At the HSE06+D3(BJ) level, C3H5Sb3O8 (space group Cmc2_1, orthorhombic) shows a calculated electronic band gap of 0.00 eV.
According to DFT-HSE06, the (100) surface of Cu2InGaSe2Te2 (space group C2) (5.9 Å film) has a calculated electronic band gap of 1.69 eV.
At the DFT-HSE06 level, orthorhombic lead chloride shows a calculated electronic band gap of 4.81 eV. Measurements on it find a band gap of 4.86 eV (orthorhombic, 5 K, from n=1 and n=2 excitons, assumed hydrogenic, exciton series).
According to sX-LDA, SrCuN (space group P4_2/mmc, tetragonal) has a calculated electronic band gap of 0.76 eV.
According to DFT-HSE06, Bi4SnS7 (space group Cm, monoclinic) has a calculated electronic band gap of 0.74 eV.
At the DFT-HSE06 level, Ca2TaSbO7 (space group Imma, orthorhombic) shows a calculated electronic band gap of 5.05 eV.
At the DFT-r2SCAN level, Mg5NiIn (space group P4/mmm) (-0.75% biaxial strain in the (001) plane) shows a calculated electronic band gap of 0.00 eV.
According to r2SCAN+rVV10, Al4AsS3 (space group I4/mmm, tetragonal) (+3.6% uniaxial strain along [001], other dimensions held) has a calculated electronic band gap of 0.00 eV.
According to DFT-r2SCAN, Bi2S6O21 (space group P-1) has a calculated electronic band gap of 4.92 eV.
According to DFT-HSE06, Sc3SnO2 (space group P6_3/mmc, hexagonal) (+2.25% shear strain between [0001] and [1-100]) has a calculated electronic band gap of 0.00 eV.
At the DFT-HSE06 level, Rb2UNbO6 (space group Fm-3m) shows a calculated electronic band gap of 3.56 eV.
According to DFT-HSE06, Ba2GdSbO6 (space group R-3, rhombohedral) has a calculated electronic band gap of 5.66 eV. In the lab, Ba2GdSbO6 (Fm-3m) shows a band gap of 4.46 eV (UV-Vis reflectance).